{"compound": "molybdenum diarsenide", "space_group": "Cmc21", "system": "biaxially strained by +2% in the (001) plane", "experiment": "unstrained MoAs2 (C2): volume = 16.77 Å³/atom (diffraction)", "method": "r2SCAN", "V/N [Å^3/atom]": 18}
{"compound": "Li3ScNi2 intermetallic", "space_group": "P4/mmm", "method": "r2SCAN", "V/N [Å^3/atom]": 15}